Calculated properties

When BaBiO(BO<sub>3</sub>) (Pnma) is calculated with r2SCAN, the c-axis hole mass m<sub>h</sub>,c is 5.0 m₀, the hole mass along the b-axis is 6.3 m₀ and the m<sub>h</sub>* (∥ a) is 7.9 m₀.
We ran PBEsol on NbMo<sub>2</sub>Rh (Ama2) and found that its softest optical mode frequency at q = 0 (negative if unstable) is 46.57 1/cm.
We ran r2SCAN on Y3ZnAl3Sn2 (P-62m) and found that its cell volume per atom is 22 Å³ per atom.
When YMgPt<sub>2</sub> (P4/mmm) is calculated with r2SCAN, the Mg-site V<sub>zz</sub> is 0.50 ×10²¹ V/m², the EFG asymmetry parameter η at the Mg site is 0.00, the magnitude of C<sub>Q</sub>(Mg) is 2.42 MHz and the highest Mg NQR frequency is 0.726 MHz.
When Cu<sub>3</sub>ZnW<sub>4</sub>O<sub>16</sub> (P1) is calculated with r2SCAN, the cell volume per atom is 11 Å³ per atom.
We ran r2SCAN on Cu<sub>2</sub>ZnSiSeS<sub>3</sub> (Cm) (at 300 K) and found that its lattice contribution to the thermal conductivity parallel to a is 7.4 W/m·K, its b-axis lattice thermal conductivity is 6.5 W/m·K and its lattice thermal conductivity along the c axis is 6.7 W/m·K.
When CB electrons in Al<sub>5</sub>O<sub>3</sub>N<sub>3</sub> (Pmm2) is calculated with HSE06 with spin–orbit coupling, the thermopower S with 1e+18 carriers/cm³ at 900 K is -600 μV/K, the thermopower S with 1e+19 carriers/cm³ at 900 K is -403 μV/K, the thermopower S with 1e+20 carriers/cm³ at 900 K is -221 μV/K and the thermopower S with 1e+21 carriers/cm³ at 900 K is -94 μV/K.
We ran HSE06 with spin–orbit coupling on holes in ordered LiTa<sub>0.25</sub>Nb<sub>0.75</sub>O<sub>3</sub> (R3) and found that its maximum PF/τ at 300 K is 16 ×10¹⁰ W/(m K² s), its maximum PF/τ at 600 K is 28 ×10¹⁰ W/(m K² s) and its maximum PF/τ at 900 K is 30 ×10¹⁰ W/(m K² s).
We ran HSE06+D3(BJ) on VPt2S6 (C2/m) and found that its net magnetic moment μ is 0.1 μB per atom.
We ran r2SCAN+U on Ti<sub>3</sub>O<sub>5</sub> (Cmc2<sub>1</sub>) and found that its ratio of bulk to shear moduli (K/G) is 2.78, its v<sub>l</sub> is 8.21 km/s, its shear wave velocity is 4.05 km/s, its Debye-averaged speed of sound is 4.55 km/s, its Debye temperature (Θ<sub>D</sub>) is 594 K and its κ<sub>L</sub>,min is 1.7 W/m·K.
When the (101) face of Sc<sub>2</sub>PdCu<sub>2</sub> (P4/mbm) (12.3 Å film) is calculated with r2SCAN, the density of states N(E) averaged over approximately E<sub>F</sub> ± 0.2 eV is 0.758 states/eV per atom.
We ran r2SCAN on the (30-2) surface of Sc2Hf3Ge4 (P21/c) and found that its work function φ is 3.9 eV.
When Rb<sub>3</sub>Sm<sub>2</sub>TbTe<sub>6</sub> (C2/m) is calculated with r2SCAN+rVV10, the DOS effective mass m<sub>d</sub>* of the conduction band is 1.3 m₀, the effective density of states in the conduction band at 300 K is 3.8e+19 cm⁻³, the gap to the next-higher conduction band is 0.22 eV, the hole effective mass is 0.53 m₀, the DOS effective mass m*<sub>DOS</sub> (holes) is 1.0 m₀ and the N<sub>V</sub> (300 K) is 2.7e+19 cm⁻³.
We ran r2SCAN on tetragonal GeP and found that its bare Drude plasma energy is 8.24 eV, its lowest bare plasma energy over all polarisations is 3.12 eV, its lowest plasmon excitation energy is 18.74 eV, its threshold photon energy ħω_ib for interband absorption is 1.30 eV and its solar absorptance of an opaque sample is 38 %.
When Cs4TlCl5 (I4) (-1.2% uniaxial strain along [100]) is calculated with SevenNet-l3i5+D3(BJ) (machine-learned potential), the cell volume per atom is 40 Å³ per atom.
When PdSe<sub>2</sub>O<sub>5</sub> (C2/c) is calculated with r2SCAN+rVV10 and r2SCAN, the strongest IR peak position is 707 1/cm, the band strength A of the most intense IR absorption is 1671 km/mol, the infrared intensity sum is 3747 km/mol and the maximum polar LO phonon wavenumber is 841 1/cm.
When Mg2AuGaSe4 (I-42m) (at 2 GPa) is calculated with HSE06, the cell volume per atom is 25 Å³ per atom.
We ran Ziman's formula (on r2SCAN's electron-phonon coupling, with PBEsol's spin-orbit correction) on Bi<sub>4</sub>As<sub>3</sub>Se (Pm) and found that its (1/ρ)(dρ/dT) of the phonon-limited resistivity at 300 K in r2SCAN with any SOC correction is 0.340 % per K.
When Ge<sub>4</sub>Se<sub>9</sub> (Pca2<sub>1</sub>) is calculated with r2SCAN+rVV10, the cell volume per atom is 29 Å³ per atom. In experiments on it, the volume is 28.94 Å³/atom (291 K, diffraction).
When Cs<sub>2</sub>K<sub>2</sub>MgIn<sub>2</sub>As<sub>4</sub> (C2/m) is calculated with r2SCAN+rVV10, the elongation of the crystal's equilibrium form is 2.1, the Wulff shape flatness is 1.33, the dominant facet family's share of the equilibrium crystal shape (ECS) area is 31 %, the weighted surface energy γ̄ (Wulff shape) is 0.31 J/m^2, the E<sub>f</sub> of a 5 nm nanoparticle is -0.584 eV/atom and the Wulff shape sphericity Ψ is 0.82.
We ran r2SCAN+rVV10 with HSE06 band edges on an interstitial H atom (H<sub>i</sub>) in Y<sub>3</sub>Au<sub>3</sub>Bi<sub>4</sub> (I-43d) and found that its charge-state transition level (+/0) referenced to the VBM is 0.65 eV, its charge-state transition level (+/0) under the CBM is 0.09 eV, its charge-state transition level (0/-) referenced to the VBM is 0.66 eV and its charge-state transition level (0/-) under the CBM is 0.08 eV.
When Hf<sub>2</sub>WSi<sub>2</sub> (P4/mbm) is calculated with PBEsol, the density of states N(E) averaged over approximately E<sub>F</sub> ± 0.4 eV is 0.337 states/eV per atom, the polycrystalline shear modulus in the Voigt-Reuss-Hill approximation is 127.0 GPa, the modulus of elasticity (Hill average) is 312.2 GPa, the elastic modulus C<sub>11</sub> is 366.3 GPa, the elastic modulus C<sub>12</sub> is 129.0 GPa and the elastic modulus C<sub>13</sub> is 120.2 GPa.
We ran r2SCAN+rVV10 on Sn<sub>2</sub>Sb<sub>2</sub>Se<sub>5</sub> (P-3m1) and found that its B<sub>0</sub> is 40 GPa.
We ran r2SCAN+rVV10 with HSE06 band edges on the Si_N defect in C4H6AgN3 (I-42d) (16e (0.12, 0.72, 0.23)) and found that its charge-state transition level (+/0) referenced to the VBM is 0.35 eV, its charge-state transition level (+/0) under the CBM is 3.92 eV, its charge-state transition level (0/-) referenced to the VBM is 2.00 eV and its charge-state transition level (0/-) under the CBM is 2.28 eV.